First-principles data

| formula | symmetry | theory | remark | result |
|---|---|---|---|---|
| CaSbCl6 | C2/m, No. 12 | r²SCAN+rVV10 | - | energy above hull (E_hull) 93 meV per atom; E_coh 3.19 eV atom⁻¹; calculated density 2.82 g/cm^3; energy of formation including the spin-orbit interaction -1.570 eV atom⁻¹ |
| calcium cobalt zirconium oxide (Ca2CoZrO6) | P21/c, No. 14 | r²SCAN+U | - | energy above hull (E_hull) 65 meV per atom; calculated density 4.75 g/cm^3 |
| C2H4N2O4 | P-1, No. 2 | r²SCAN+rVV10 | - | energy above hull (E_hull) 475 meV per atom; E_coh 4.26 eV atom⁻¹; calculated density 1.79 g/cm^3 |
| Y2O(CN2)2 | C2/c, No. 15 | DFT (r2SCAN) | - | energy above hull (E_hull) 46 meV per atom; E_coh 6.51 eV atom⁻¹; calculated density 4.27 g/cm^3 |
| radium osmium oxide (Ra2OsO6) | Fm-3m, No. 225 | DFT (r2SCAN) | - | energy above hull (E_hull) 0.0 meV per atom; E_coh 5.16 eV atom⁻¹; calculated density 8.27 g/cm^3; energy of formation including the spin-orbit interaction -2.037 eV atom⁻¹ |
| barium chromium uranium oxide (Ba2CrUO6) | Fm-3m, No. 225 | r²SCAN+U | One compound that might be among its lowest competing phases, Ba17U11O42 (from the Materials Project, space group P-1, with 70 atoms in its primitive cell), went uncalculated, so the energy above the hull may be too low | energy above hull (E_hull) 0.0 meV per atom |
| LiO2 (lithium superoxide) | Pbca, No. 61 | DFT (r2SCAN) | - | energy above hull (E_hull) 79 meV per atom; E_coh 3.37 eV atom⁻¹; calculated density 2.25 g/cm^3 |
| LiUI4Cl2 | C2, No. 5 | r²SCAN+rVV10 | - | energy above hull (E_hull) 28 meV per atom; E_coh 3.36 eV atom⁻¹; calculated density 4.70 g/cm^3; energy of formation including the spin-orbit interaction -1.369 eV atom⁻¹ |
| Pr2CuO4 (praseodymium cuprate) | Cmce, No. 64 | DFT (r2SCAN) | 4f levels left out | energy above hull (E_hull) 28 meV per atom; calculated density 7.30 g/cm^3; net non-4f magnetic moment 0.00 μB per formula unit |
| K3NiBrF6 | P4/mbm | r²SCAN+U | - | energy above hull (E_hull) 165 meV per atom; calculated density 3.03 g/cm^3 |
| C4H4FN3O | P21/c, No. 14 | r²SCAN+rVV10 | - | energy above hull (E_hull) 187 meV per atom; E_coh 4.91 eV atom⁻¹; calculated density 1.82 g/cm^3 |
| lithium terbium thulium selenide (Li3Tb2TmSe6) | C2/m, No. 12 | DFT (r2SCAN) | 4f levels left out | energy above hull (E_hull) 1 meV per atom; calculated density 5.90 g/cm^3 |
| strontium copper nitride (SrCuN) | C2/c, No. 15 | DFT (r2SCAN) | - | energy above hull (E_hull) 0.0 meV per atom; E_coh 4.04 eV atom⁻¹; calculated density 5.08 g/cm^3 |
| magnesium mercury selenide (MgHgSe2) | P3m1, No. 156 | r²SCAN+rVV10 | - | energy above hull (E_hull) 80 meV per atom; E_coh 2.77 eV atom⁻¹; calculated density 6.47 g/cm^3; energy of formation including the spin-orbit interaction -0.787 eV atom⁻¹ |
| InPuVCl6 | P-31c | r²SCAN+U+rVV10 | - | energy above hull (E_hull) 66 meV per atom; calculated density 3.88 g/cm^3; energy of formation including the spin-orbit interaction -1.755 eV atom⁻¹ |
| RbBCl3 | Pnnm, No. 58 | r²SCAN+rVV10 | - | energy above hull (E_hull) 16 meV per atom; E_coh 3.82 eV atom⁻¹; calculated density 2.78 g/cm^3 |
| Ce6MnSi2S14 | P3, No. 143 | DFT (r2SCAN) | - | energy above hull (E_hull) 0.0 meV per atom; E_coh 5.31 eV atom⁻¹; calculated density 4.43 g/cm^3 |
| manganese chromium iodide (MnCrI4) | C2/m, No. 12 | r²SCAN+U+rVV10 | - | energy above hull (E_hull) 16 meV per atom; calculated density 5.09 g/cm^3; energy of formation including the spin-orbit interaction -0.675 eV atom⁻¹ |
| K2AgSbBr6 | P21/c, No. 14 | r²SCAN+rVV10 | - | energy above hull (E_hull) 0.0 meV per atom; E_coh 2.84 eV atom⁻¹; calculated density 4.19 g/cm^3; energy of formation including the spin-orbit interaction -1.163 eV atom⁻¹ |
| Nd(NH2SO3)3·2H2O | P-1, No. 2 | r²SCAN+rVV10 | 4f levels left out | energy above hull (E_hull) 87 meV per atom; calculated density 2.78 g/cm^3 |
| cesium copper chloride (CsCuCl2) | R-3m, No. 166 | r²SCAN+rVV10 | - | energy above hull (E_hull) 145 meV per atom; E_coh 3.25 eV atom⁻¹; calculated density 2.47 g/cm^3 |
| lithium thallium iron bromide (LiTlFe2Br8) | C2/m, No. 12 | r²SCAN+U+rVV10 | - | energy above hull (E_hull) 42 meV per atom; calculated density 4.25 g/cm^3; energy of formation including the spin-orbit interaction -0.841 eV atom⁻¹ |
| lithium hafnium zirconium nitride (Li6HfZr2N6) | P-31m, No. 162 | DFT (r2SCAN) | - | energy above hull (E_hull) 1 meV per atom; E_coh 5.06 eV atom⁻¹; calculated density 5.37 g/cm^3; energy of formation including the spin-orbit interaction -1.327 eV atom⁻¹ |
| potassium manganese sulfide (K2MnS2) | Ibam, No. 72 | r²SCAN+rVV10 | - | energy above hull (E_hull) 0.0 meV per atom; E_coh 3.64 eV atom⁻¹; calculated density 2.51 g/cm^3 |